Calculated properties

At the PBEsol level, Li2PbSe3 [#44] shows a V/N of 25.8 Å3/atom.
At the PBE0 level, ferroelectric tin hexathiohypodiphosphate (remark: it relaxed far from the starting structure) shows a V/N of 25.4 Å3/atom. When it is measured, the volume is 22.86 Å³/atom (diffraction).
At the r2SCAN level, Mg7Sn5 [#12] shows a V/N of 25.9 Å3/atom.
According to r2SCAN, KHg4Bi3 [#123] (-4.5% (001) biaxial strain) has a V/N of 32.5 Å3/atom.
At the r2SCAN level, Fr2CsH3 [#63] shows a V/N of 31.3 Å3/atom.
At the r2SCAN level, ScPt8 [#139] shows a V/N of 15.5 Å3/atom.
According to MACE-MPA-0 (machine-learned potential), Ca2Cu2PAs [#187] (uniaxially strained by -0.8% along [1-100]) has a V/N of 19.4 Å3/atom.
At the r²SCAN+rVV10 level, tin oxalate (SnC2O4) [#15] shows a V/N of 13.3 Å3/atom.
According to SCAN+rVV10, diplatinum silicide (Pt2Si) [#139] (+2.4% (100) biaxial strain) has a V/N of 15.2 Å3/atom. Measurements on unstrained Pt2Si (I4/mmm) find a volume of 15.49 Å³/atom (diffraction).
According to PBEsol, YAgCuSi2 [I-4m2] has a V/N of 16.6 Å3/atom.
At the PBEsol level, HfV2MoO6 [#146] shows a V/N of 10.5 Å3/atom.
At the r2SCAN level, TaGaF3 [#221] shows a V/N of 15.0 Å3/atom.